DFT results

* orthorhombic PtCr5 in Cmmm, no. 65: r2SCAN (remark: doubtful) density of states within about 0.2 eV of the Fermi level 0.410 states/eV per atom, spin polarisation near the Fermi level 73.07 %, largest spin moment on one atom 3.099 μB
* amorphous Sb13Te87: r2SCAN+rVV10 Young's modulus 20.522 GPa, mean coordination 2.415, mean bond length 2.880 Å, formation energy 0.086 eV/atom
* tetragonal HfSiSe in P4/nmm, no. 129: r2SCAN+rVV10 elongation of the equilibrium shape 1, flatness of the equilibrium shape 4.21, share of the equilibrium shape on its main form of face 67 %, mean surface energy of the equilibrium shape 0.78 J/m², formation energy of a 5 nm particle -0.974 eV per atom, sphericity of the equilibrium shape 0.67
* cubic InPt4Eu(100) in F-43m, no. 216, outermost layer Eu, subsurface 2 Pt: r2SCAN work function 2.56 eV
* orthorhombic MgBi2O5 in Pbca, no. 61: r2SCAN, without spin-orbit coupling, over all directions mean electron effective mass 0.47 m_e
* cubic Mn3MgF8 in Pm-3m, no. 221: HSE06 theoretical band gap 5.48 eV
* K2H2SSe in Pm: r2SCAN lowest optical phonon at the zone centre (negative if imaginary) 46.59 cm⁻¹, mean electronic relative permittivity 2.832, long-wavelength refractive index (mean over directions) 1.683
* CdI2-type SnSe2, temperature: 300, bands: hse06, carriers: electrons, doping: 19: perturbation theory (r2SCAN) electronic permittivity, as AMSET was given it 9.2
* cubic IrYb in Pm-3m, no. 221: r2SCAN theoretical band gap with spin-orbit coupling 0.00 eV
* ZnSnSeO6 in P312: SevenNet-l3i5 (machine-learned potential) lowest optical phonon at the zone centre (negative if imaginary) 83.54 cm⁻¹
* orthorhombic Au3AgCa3 in Imm2, no. 44: r2SCAN (remark: metallic, and in good metals electrons carry most of the heat) bulk over shear modulus 2.82, longitudinal sound speed 3.17 km/s, transverse sound speed 1.55 km/s, mean sound speed 1.75 km/s, Debye temperature 179 K, minimum lattice thermal conductivity 0.41 W/(m K)
* tetragonal Al2LaSb in P4/mmm, no. 123: vdW-DF-C09 (remark: doubtful) mean Fermi velocity 5.972 10⁵ m/s
* C2H4N6O in Pnn2: r2SCAN+rVV10 volume 9.5 Å³/atom; vs lab value: volume 9.98 Å³/atom (93 K, diffraction)
* monoclinic K2H5F7 in P21/c, no. 14: r2SCAN elastic constant (C44) 9.7 GPa, elastic constant (C55) 9.2 GPa, elastic constant (C66) 8.8 GPa, elastic constant (C15) 0.0 GPa, elastic constant (C25) 0.2 GPa, elastic constant (C35) -0.4 GPa
* L12 YPd3 in Pm-3m: HSE06 formation energy -1.02 eV/atom; vs lab value: formation enthalpy -316 kJ/mol (direct synthesis calorimetry)
* monoclinic Fe3OF7 in Cc, no. 9: r2SCAN+U Curie Weiss temperature -130 K